compound	space group	functional	est. first 4f-to-5d transition energy of Ce(III) in absorption [eV]
Na2Ba4Ca3MgB6N12	C2/m	r2SCAN+U ΔSCF, scaled to measurement	2.03
Cs2BaSrI6	P21/c	PBEsol ΔSCF, scaled to measurement	3.48